DFT results

With r²SCAN+rVV10, we obtain for CsPu2Cl6 (space group C2/m) a formation energy from the elements of -2.41 eV atom⁻¹.

Calculations on cadmium diphosphide (space group I4122) with r²SCAN+rVV10 yield a formation energy from the elements of -0.17 eV atom⁻¹.

When FeO (Fm-3m) is measured, the formation enthalpy is -266.52 kJ/mol (298 K). Calculations on ferrous oxide (space group C2/c) with r²SCAN+U yield a formation energy from the elements of -1.43 eV atom⁻¹.

Calculations on In5Ga2AsSb6 (space group R3m) with HSE06 hybrid DFT yield a formation energy from the elements of -0.23 eV atom⁻¹.

With DFT (PBEsol), we obtain for CaZnPN (space group P4/nmm) a formation energy from the elements of -0.63 eV atom⁻¹.

With r2SCAN meta-GGA, we obtain for Nb2FeNiSn2 (space group I-42d) a formation energy from the elements of -0.23 eV atom⁻¹.

Calculations on Pd14CuSi (space group Amm2) with r2SCAN meta-GGA yield a formation energy from the elements of -0.12 eV atom⁻¹.

When TiH2 (Fm-3m) is measured, the formation enthalpy is -144.4 kJ/mol, or -0.4987 eV/atom (powder, experimental value quoted from a compilation). Calculations on delta-TiH2 (space group Fm-3m) with HSE06 hybrid DFT yield a formation energy from the elements of -0.53 eV atom⁻¹.